Calculated properties

With r2SCAN+rVV10, we obtain for amorphous Ta0.68Si0.2Te0.12O2.34 (remark: a learned potential made the glass) a density of 6.170 g/cm³, a Young's modulus of 79.6 GPa, a mean coordination of the cations of 5.01, a mean bond length of 1.893 Å and a formation energy of -2.79 eV/atom.
Calculations on the cesium lithium titanium bromide CsLiTiBr6 (P312) with r2SCAN+rVV10 yield an energy above hull of 71 meV/atom, a cohesive energy of 3.37 eV/atom and a density of 3.50 g/cm³.
Calculations on Zr3TiN (Pm-3m) with DFT (r2SCAN) yield a mean Bader basin volume (Zr) of 19.5 Å³, a mean Bader basin volume (Ti) of 20.4 Å³ and a mean Bader basin volume (N) of 12.5 Å³.
With rVV10+SOC, we obtain for the Mg-Pt-Cu-Ga compound MgPtCuGa (F-43m) a theoretical band gap of 0.00 eV.
Calculations on Cs2AuZnO (P21/m) with r2SCAN+rVV10 yield a daylight through a 10 nm film of 73 %, a width of hyperbolic range of 1.70 eV and a mean interband ε2 from 800 to 2500 nm of 0.64.
Calculations on the (10-10) facet of h-tungsten(VI) oxide (P6/mmm) (terminated by a half layer of WO, with 2 O beneath) with DFT (r2SCAN) yield a theoretical gap at face of 0.97 eV.
With r2SCAN+U, we obtain for MnW(PO4)2 (P21/m) an electron mass (along b) of 1.2 m_e and an electron mass (along a) of 22 m_e.
With DFT (r2SCAN), we obtain for the (10-10) facet of Ti2ZnN MAX phase a surface energy of 1.77 J/m2.
Calculations on the (010) facet of calcium palladium silicide Ca3Pd7Si4 (C2/m) (Ca3Pd7Si4-terminated, with Ca3Pd7Si4 beneath) with DFT (r2SCAN) yield a work function of 3.72 eV.
With r2SCAN+rVV10, we obtain for the gallium tantalum telluride Ga2TaTe5 (Amm2) a largest atomic moment of 0.48 μB, a magnetisation of 0.00 T, a size of the spin polarisation at Fermi level of 0.00 % and a lead of parallel spins over the best other order of -14 meV per magnetic atom.
Calculations on the zirconium molybdenum carbide ZrMo2C (Cmmm) (on the lattice of ZrTa2C) with HSEsol yield a density of states within about 0.2 eV of the Fermi level of 0.686 states/eV per atom and a mean Fermi velocity of 3.579 10⁵ m/s.
With DFT (r2SCAN), we obtain for the calcium palladium indium oxide Ca2PdInO6 (P21/c) a volume of 12.2 Å³/atom.
Calculations on the calcium silver fluoride CaAg5F8 (I-4) with r2SCAN + SOC yield a spin magnetisation of 0.06 T.
Calculations on the rubidium zinc bismuth fluoride RbZnBiF6 (P312) with r2SCAN+D3(BJ) yield an electron effective mass of 1.10 m_e.
With hybrid DFT (HSE06), we obtain for AlGeP (P3m1) a theoretical smallest direct gap of 1.804 eV.
With r2SCAN+rVV10, we obtain for the calcium magnesium iodide Ca3MgI8 (R-3m) an energy above hull of 11 meV/atom, a cohesive energy of 3.36 eV/atom, a density of 4.11 g/cm³ and a formation energy with spin-orbit coupling of -1.662 eV/atom.
With r2SCAN with HSE06 band edges, we obtain for Li on Ca's site in Ca2(Se2O5)(SeO3) (P-1) (site 2i at 0.21 0.34 0.04, in the growth that favours it most) a formation energy with Fermi level in mid gap of 0.39 eV.
With r2SCAN + SOC, we obtain for the Cr-Co-Ni compound CrCoNi3 (P21/m) an orbital moments (spins along b, Co) of 0.069 μB.
With r2SCAN+rVV10, we obtain for RbSeS4 (P-1) an electron density of states mass of 3.1 m_e, an effective density of conduction states at 300 K of 1.4e+20 per cm³, a distance to the next conduction band of 0.34 eV, a hole mass of 1.7 m_e, a hole density of states mass of 1.8 m_e and an effective density of valence states at 300 K of 6.3e+19 per cm³.
Calculations on La4Mg3Ge (P4/mmm) with DFT (r2SCAN) yield a theoretical band gap of 0.00 eV.
Calculations on tin substituting for antimony in SbSeCl (R-3m) (1 in 8) with r2SCAN+D3(BJ) (remark: doubtful: the moment doesn't fit the electron count, so bands are partly filled on this k-mesh) yield a theoretical widest gap near the Fermi level of 0.372 eV and a theoretical gap between filled and empty levels of 0.000 eV.
Calculations on the zirconium platinum iridium silicide Zr2PtIr3Si4 (P-4m2) (on the lattice of Zr2PtNi3Si4) with DFT (r2SCAN) yield a theoretical band gap of 0.00 eV.
Calculations on the Mg-Pt-Zn compound Mg6PtZn5 (P2/m) with DFT (r2SCAN) yield a resistivity times mean free path along worst axis of 15.8 ×10⁻¹⁶ Ω m².
With r2SCAN, corrected for spin-orbit coupling, we obtain for silver(I) tungstate (Pnn2) a theoretical least direct gap of 1.81 eV. As measured, it has an optical gap of 3.22 eV (at an unstated temperature, on a commercial sample).